Computed values

When 1T-PdSe<sub>2</sub> (P-3m1, No. 164) (under uniaxial strain of +1.2% in the [0001] direction) is calculated with WC, the calculated bandgap is 0.00 eV. In the lab, unstrained PdSe2 (distorted pyrite-type orthorhombic, Pbca) shows a band gap of 0.4 eV. We ran DFT-HSE06 on CrAsSe (Pca2<sub>1</sub>, No. 29) (magnetic moments in a 90° spiral) and found that its calculated bandgap is 1.74 eV. We ran DFT-HSE06 on chalcopyrite CuTlS<sub>2</sub> (I-42d, No. 122) and found that its calculated bandgap is 0.00 eV. When Ta<sub>2</sub>Ca<sub>2</sub>O<sub>7</sub> (Cmc2<sub>1</sub>, No. 36) is calculated with DFT-r2SCAN, the calculated bandgap is 3.58 eV. When SnCdCl<sub>6</sub> (R-3, No. 148) is calculated with DFT-PBEsol, the calculated bandgap is 1.96 eV. We ran vdW-DF3-opt1 on ordered Mg<sub>0.75</sub>Cd<sub>0.25</sub>O (Pmmm, No. 47) and found that its calculated bandgap is 1.82 eV. When AlRhRu<sub>4</sub>Mo<sub>2</sub> (R-3m, No. 166) is calculated with DFT-HSE06, the calculated bandgap is 0.00 eV. When CoAgBa<sub>2</sub>N<sub>2</sub> (Pmmm, No. 47) is calculated with DFT-HSE06, the calculated bandgap is 0.51 eV. We ran r²SCAN+D3(BJ) on InTe (R3m, No. 160) (-3% (0001) biaxial strain) and found that its calculated bandgap is 0.99 eV. Experimentally, unstrained InTe (tetragonal TlSe-type, I4/mcm) has a band gap of 0.4 eV (77 K, scanning tunnelling spectroscopy). When MoAg<sub>2</sub>CsBr<sub>8</sub> (P-1, No. 2) is calculated with DFT-HSE06, the calculated bandgap is 0.35 eV. When ordered CaZr<sub>0.5</sub>Ti<sub>0.5</sub>O<sub>3</sub> (P2<sub>1</sub>/c, No. 14) is calculated with DFT-r2SCAN, the calculated bandgap is 3.44 eV. When Nb2AlSb3 (P-4m2) is calculated with DFT-HSE06, the calculated bandgap is 0.00 eV. We ran BLYP on antiperovskite Ba3SnO (Pm-3m) (+3% biaxial strain in the (001) plane, other dimensions held) and found that its calculated bandgap is 0.00 eV. When Co<sub>8</sub>W<sub>3</sub>Ta (P-4m2, No. 115) is calculated with HSE12, the calculated bandgap is 0.00 eV. We ran DFT-HSE06 on InTl<sub>2</sub>Rb<sub>3</sub>Cl<sub>6</sub> (C2/m, No. 12) and found that its calculated bandgap is 3.77 eV. We ran DFT-HSE06 on LiTl2U2S6 (C2/m) and found that its calculated bandgap is 0.65 eV. When C<sub>8</sub>H<sub>8</sub>Cl<sub>2</sub>N<sub>4</sub>Pd (P-1, No. 2) is calculated with DFT-HSE06, the calculated bandgap is 3.65 eV. When CoAsS (P213) is calculated with DFT-HSE06, the calculated bandgap is 1.76 eV. Measurements on CoAsS (cobaltite, Pca21) find a band gap of 0.75 eV (298 K). When ordered Zr<sub>0.5</sub>Ti<sub>0.5</sub>O<sub>2</sub> (P2/c, No. 13) is calculated with DFT-HSE06, the calculated bandgap is 4.75 eV. Experimentally, Zr0.5Ti0.5O2 (alloy, Pbcn) has a band gap of 3.65 eV (diffuse reflectance at room temperature). When Ti<sub>2</sub>Sr<sub>2</sub>O<sub>5</sub> (P4/mmm, No. 123) is calculated with DFT-HSE06, the calculated bandgap is 0.00 eV. When 1T-PtS<sub>2</sub> (P-3m1, No. 164) is calculated with SCAN+rVV10, the calculated bandgap is 1.07 eV. When PtS2 (P-3m1) is measured, the band gap is 0.95 eV (layer-type structure). When ordered Ga<sub>0.75</sub>Al<sub>0.25</sub>As<sub>0.25</sub>Sb<sub>0.75</sub> (Pmm2, No. 25) is calculated with PBE0, the calculated bandgap is 1.41 eV. We ran HSEsol on Zn<sub>2</sub>CaO<sub>3</sub> (Immm, No. 71) and found that its calculated bandgap is 2.98 eV. When CoNbSe4 (Pmn21) is calculated with r²SCAN+rVV10, the calculated bandgap is 0.00 eV.